First-principles data

formula	space group	system	measured	functional	remark	Sommerfeld coefficient [mJ/(mol K²)]
Ba4Mo2O3S5	C2/m	-	-	PBEsol+DMFT	-	53.73
PdSiTa	P-62m	-	-	PBEsol+DMFT	-	7.686
NbRu2Li	Fm-3m	-	-	PBEsol+DMFT	-	9.292
Au3CoNi2O6	C2/m	-	-	PBEsol+DMFT	not the ground state	54.05
(111) FeGa6Y2 surface	Fm-3m	thickness t = 14.8 Å	-	PBEsol+DMFT	-	30.978
NiPtTa2	Pmm2	pressure: 2 GPa	-	PBEsol+DMFT	-	10.616
C5MoSi3Ta	P3m1	-	-	PBEsol+DMFT	-	5.92
Cu2O5Y2	C2/m	-	-	PBEsol+DMFT	-	32.148
LaCoGe3	I4mm	-	Sommerfeld coefficient = 4.4 mJ/(mol K²)	PBEsol+DMFT	-	4.740
ordered BaTa0.5Nb0.5O3	Fm-3m	-	-	PBEsol+DMFT	-	4.480
MoS2Se2Sn	P-6m2	-	-	PBEsol+DMFT	-	4.686
(11-20) Ni3Pd surface	R-3m	thickness t = 5.1 Å	-	PBEsol+DMFT	-	147.60